optB86b-vdW run on Y3N2 (space group R-3m) finished: computed energy gap = 0.00 eV
HSE06 run on MnSe (space group P63mc) finished: computed energy gap = 3.28 eV; vs observed: MnSe (P63mc): band gap = 3.5 eV (nanostructure, optical gap)
HSE06 run on Sc5PS4 (space group Immm) finished: computed energy gap = 0.00 eV
HSE06 run on AgMnPuO6 (space group P-31c) finished: computed energy gap = 1.21 eV
HSE06 run on Ba2AcPaN4 (space group P2/m) finished: computed energy gap = 0.46 eV
HSE06 run on CaHfO3 (space group R-3) finished: computed energy gap = 6.67 eV
mBEEF run on W2GaSi3 (space group P4mm) finished: computed energy gap = 0.00 eV
CAM-B3LYP run on Ga8P4As3Sb (space group P3m1) finished: computed energy gap = 3.17 eV
HSE06 run on Li2PrIrH8 (space group P-3m1) (remark: 4f levels left out) finished: computed energy gap = 2.58 eV
r2SCAN+SOC run on CaRhP (space group P63/mmc) finished: computed energy gap = 0.00 eV
PBEsol run on MoCu2 (space group Cmcm), on the lattice of TiCu2 finished: computed energy gap = 0.00 eV
rev-vdW-DF2 run on AlTe (space group R-3m) finished: computed energy gap = 0.89 eV
HSE06 run on Cu10Fe2Sb4S13 (space group I-42m) finished: computed energy gap = 1.41 eV
GW (G0W0@r2SCAN) run on spinel Y2MgSe4 finished: computed energy gap = 2.98 eV
HSE06 run on hexagonal Y2O3 (space group P-3m1) finished: computed energy gap = 5.75 eV; vs observed: Y2O3 (Ia-3): optical gap = 5.61 eV (polycrystal, Tauc analysis of the UV absorption edge)
HSE06 run on La3ScAlS7 (space group P63) finished: computed energy gap = 0.00 eV
optB88-vdW run on Ga5PSb4 (space group Cm) finished: computed energy gap = 0.00 eV
HSE06 run on K2PbO3 (space group Pnma) finished: computed energy gap = 2.74 eV
HSE06 run on Na3Li3Fe2F12 (space group Ia-3d) finished: computed energy gap = 5.41 eV
r²SCAN run on Ni4Be2Zn (space group I4mm) finished: computed energy gap = 0.00 eV
HSE06 run on RbIrOsO6 (space group Imma) finished: computed energy gap = 0.00 eV
HSE06 run on Na4HF3 (space group Pm-3m) finished: computed energy gap = 6.80 eV
HSE06 run on Sr2CaNbO6 (space group C2/m) finished: computed energy gap = 0.11 eV
HSE06 run on Cs3Sm(PO4)2 (space group P-3m1) (remark: 4f levels left out) finished: computed energy gap = 6.44 eV